Calculated properties

Compound, Space group, Case, expt., Functional, Result
MoP, P-6m2, at 8 GPa, -, r2SCAN meta-GGA, "density of states within about 0.2 eV of the Fermi energy 0.347 states/eV per atom; average Fermi velocity 6.778 10⁵ m/s; orientationally averaged unscreened plasma frequency 5.695 eV; ħω_p,ab 5.366 eV; unscreened plasma frequency along c 6.303 eV; bulk resistivity × MFP, directional mean 11.20 10⁻¹⁶ Ω m²"
α-lead monoxide, -, -, "smallest direct gap 2.84 eV (300 K, optical absorption), density 9350 kg/m³ (red, 298 K)", HSE06+D3, computed Eg (direct) 3.31 eV; theoretical density 9.69 g cm⁻³; ΔE vs. competing phases -173 meV per atom
InAg₂S₂I, I4̄m2, -, -, "r²SCAN+rVV10, at 0 K, by one route", spontaneous electric polarisation (Ps) 0.0 μC/cm²
Ir₇Mg₄As₆, Im3̄m, -, -, r2SCAN meta-GGA, theoretical density 11.76 g cm⁻³; ΔE vs. competing phases 6 meV per atom; cohesive energy Ec 4.85 eV atom⁻¹; total density of states (TDOS) at EF 0.35 per eV per atom